Calculated properties

compound; space group; case; theory; remark; result; measured
PtAg2; P-3m1, #164; cell parameters taken from PtCu2; r²SCAN; -; "D(E) averaged from about 0.2 eV below to about 0.2 eV above EF 0.275 states/eV per atom; Fermi-surface average of vF 11.03 10⁵ m/s; direction-averaged ωp 8.326 eV; ωp (basal plane) 8.698 eV; unscreened plasma frequency along c 7.528 eV; product of resistivity and electron mean free path, averaged over directions 8.080 10⁻¹⁶ Ω m²"; -
Ti4Al2CN; P-3m1, #164; -; LDA; -; heat of formation -1.10 eV/atom; -
TaOsBe2; Fm-3m, #225; -; GGA-PBE; -; "density 13.49 g/cm3; ΔE vs. competing phases 200 meV per atom; E_coh 6.10 eV/atom; N(EF) 0.31 per eV per atom"; -
PtP2H2; P21/c, #14; -; r2SCAN+rVV10; -; heat of formation -0.39 eV/atom; -
double perovskite NaLa2OsO6; -; -; a test of r2SCAN's magnetic order (no splitting calculated); -; mean AM spin splitting at the HSE06 level 0.000 eV; -
Sr3Bi2O3Te3; R3m, #160; -; HSE06; -; calculated band gap 1.33 eV; -
KCO2F; P-421m; -; r²SCAN; -; heat of formation -1.95 eV/atom; -
Cs4Br3Cl9; Pm; -; an optimally tuned hybrid (PBE-based); -; "tuned fraction of short-range exact exchange 41.2 %; mean-square spread of the Wannier orbital chosen for optimal tuning 6.30 Å²"; -
Ca2NCl; R-3m; -; GGA-PBEsol; -; "density 2.916 g/cm3; average nearest-neighbour interatomic distance 2.543 angstrom; cell length a 3.614 angstrom; lattice parameter c 19.58 angstrom; avg. NN distance at the Ca site (3 neighbors) 2.417 angstrom"; a = 3.666, c = 19.711 Å
Cs2RbIrO6; Fm-3m, #225; -; GGA-PBEsol; -; magnetization M 0.00 μ_B/atom; -
antifluorite rubidium selenide; -; -0.75% (001) biaxial strain; GGA-PBEsol; -; "aggregate compressional wave velocity VP 2.770 km/s; transverse elastic wave velocity in the polycrystal 1.454 km/s; elastic Debye temperature θD 140.0 K"; -
zinc-blende SiGe; F-43m, #216; (001) plane strained biaxially by -2.4%, remaining dimensions unchanged; LDA; without LO-TO splitting; highest Γ-point phonon frequency 439 cm⁻¹; Si0.5Ge0.5 (diamond-type random alloy, Fd-3m): highest zone-centre phonon = 490 cm⁻¹ (film, 300 K, Raman scattering)